We ran DFT (PBEsol) on AcLu3O6 in Cm and found that its calculated E_gap is 3.21 eV.
We ran HSE06 hybrid DFT on the (11-20) surface plane of KGeO6I in P312 (5.0 Å thick) and found that its calculated E_gap is 3.12 eV.
When orthorhombic Ga2Se3 is calculated with GW (G₀W₀@r2SCAN), the calculated E_gap is 1.95 eV. Measurements on Ga2Se3 (β, Cc) find a band gap of 1.98 eV (300 K, indirect, optical absorption).
We ran HSE06 hybrid DFT on Rb2Zn2OS2 in C2/m and found that its calculated E_gap is 3.58 eV.
We ran HSE06 hybrid DFT on K2NaPO4 in I-4 and found that its calculated E_gap is 5.92 eV.
When NaGdI4 in P2/c is calculated with HSE06 hybrid DFT, the calculated E_gap is 3.89 eV.
We ran HSE06 hybrid DFT on K3PaO4 in P2/c and found that its calculated E_gap is 5.23 eV.
We ran HSE06 hybrid DFT on ordered ZnTe0.5S0.5 in Cm and found that its calculated E_gap is 2.11 eV. When ZnTe0.5S0.5 (alloy) is measured, the band gap is 2.36 eV.
When BaAl4Se7 in Pc is calculated with HSE06 hybrid DFT, the calculated E_gap is 3.33 eV.
We ran HISS+SOC on ScNbO4 in C2/m and found that its calculated E_gap is 5.70 eV. When ScNbO4 (monoclinic wolframite-type, P2/c) is measured, the band gap is 4.8 eV (powder, UV-vis diffuse reflectance).
We ran r2SCAN meta-GGA on GaSe2 in P1 and found that its calculated E_gap is 1.00 eV.
When PtNiAl2 in P4/mmm is calculated with r2SCAN meta-GGA, the calculated E_gap is 0.00 eV.
When Ce3GeO8 in I-42m is calculated with HSE06 hybrid DFT, the calculated E_gap is 3.41 eV.
We ran HSE06 hybrid DFT on ZnSeO3·H2O in P21/c and found that its calculated E_gap is 5.96 eV.
When Na2Ge2Se5 in Pna21 is calculated with HSE06 hybrid DFT, the calculated E_gap is 2.43 eV.
We ran r2SCAN+rVV10 on Rb4Zr6CCl18 in C2/m and found that its calculated E_gap is 1.39 eV.
We ran MN15-L on Nb2CuCS2 in P3m1 (under an applied pressure of 7.5 GPa) and found that its calculated E_gap is 0.00 eV.
We ran HSE06 hybrid DFT on TlCuTeS3 in Cmcm and found that its calculated E_gap is 0.00 eV.
We ran HSE06 hybrid DFT on Ag2SCl6 in C2/m and found that its calculated E_gap is 2.82 eV.
When KHf2S4 in P2/m is calculated with r2SCAN+rVV10, the calculated E_gap is 0.00 eV.
We ran r2SCAN+rVV10 on RbGdZnSe3 in Cmcm and found that its calculated E_gap is 2.55 eV.
When hexagonal GaTe is calculated with G0W0 with spin-orbit coupling, the calculated E_gap is 1.06 eV. In the lab, GaTe (P63/mmc) shows a smallest direct gap of 1.45 eV (film, optical transmission).
When MnFe2 in Cmcm (+1.2% (100) biaxial strain) is calculated with mBEEF, the calculated E_gap is 0.00 eV.
When LaAlSe2 in Pmn21 is calculated with TASK, the calculated E_gap is 1.68 eV.